When C4H4Br4O4Pb3 (Pbcn) is calculated with r²SCAN+rVV10, the formation energy is -0.9 eV per atom.
We ran r2SCAN meta-GGA on Y2Rh2Zn3 (C2/m) and found that its width of hyperbolic range is 0.00 eV and its mean interband ε2 from 800 to 2500 nm is 41.
When neutral Vac_Sb (site 2 of 4) in InAl4AsSb4 (R3m) (vs. pure elements, 70 atoms/cell) is calculated with SevenNet-l3i5 (machine-learned potential), the formation energy is 1.6 eV.
When Be2CuScTe4 (Fmm2) is calculated with HSE06 hybrid DFT, the volume is 26 Å³ per atom.
When C2H5AgN2O5 (P21) is calculated with r²SCAN+rVV10, the hole mass (at 2° from a) is 1.2 m_e and the hole mass (at 2° from the normal to the ab plane) is 9.0 m_e.
When cubic SrZrO3 (110) with a CuGaS2 (110) overlayer is calculated with r²SCAN+rVV10, the work of separation is 1.09 J/m², the shortest distance across is 1.83 Å and the interface dipole is 0.916 eV.
We ran r2SCAN meta-GGA on Au3Sn4 (R-3m) and found that its root-mean-square Fermi velocity is 10.13 10⁵ m/s, its plasma frequency along a is 6.61 eV, its plasma frequency along b is 6.61 eV and its plasma frequency along c is 5.37 eV.
We ran r²SCAN with HSE06 band edges on interstitial O in NaRhZrO4 (Imma) and found that its transition level above valence band (0/-1) is 1.41 eV, its transition level below conduction band (0/-1) is 1.67 eV, its transition level above valence band (-1/-2) is 2.00 eV and its transition level below conduction band (-1/-2) is 1.08 eV.
When ZnMoN2 (P63mc) (T = 300 K) is calculated with r2SCAN meta-GGA, the lattice thermal conductivity (a) is 24 W/(m K), the lattice thermal conductivity (b) is 24 W/(m K) and the lattice thermal conductivity (c) is 14 W/(m K).
When NH4V3O8 (P21/m) is calculated with r²SCAN+rVV10, the nearest neighbours (N–H) is 1.02 Å, the nearest neighbours (V–O) is 1.59 Å and the nearest neighbours (H–O) is 1.76 Å.
When FePtPd6Ni8 (Cmmm) is calculated with EAM (force field), the transverse speed of sound in a polycrystal is 2.145 km/s and the elastic Debye temperature is 307.5 K.
Experiment gives La2CrO6 (C2/c) a highest zone-centre phonon of 921 cm⁻¹ (powder, Raman). When La2CrO6 (C2/c) is calculated with r2SCAN meta-GGA (remark: without LO-TO splitting), the highest zone-center phonon is 959 cm⁻¹.
We ran r2SCAN meta-GGA on La5PtZn2 (Pbam) and found that its absorption of a small sphere in water (400 to 700 nm) is 22 μm²/μm³ and its absorption of a small sphere in water (700 to 1350 nm) is 4.3 μm²/μm³.
We ran r2SCAN meta-GGA on CsPbBrF2 (Cmcm) and found that its mean Bader charge (Cs) is 0.87 e, its mean Bader charge (Pb) is 1.50 e, its mean Bader charge (Br) is -0.79 e and its mean Bader charge (F) is -0.79 e.
When Ca2CoWO6 (C2/m) is calculated with r²SCAN+U, the energy above hull is 26 meV/atom and the density is 5.92 g/cm³.
When Fm-3m Cu(110) on P63/mmc GaS(0001) is calculated with r²SCAN+rVV10, the shortest distance across is 2.32 Å and the interface dipole is 0.373 eV.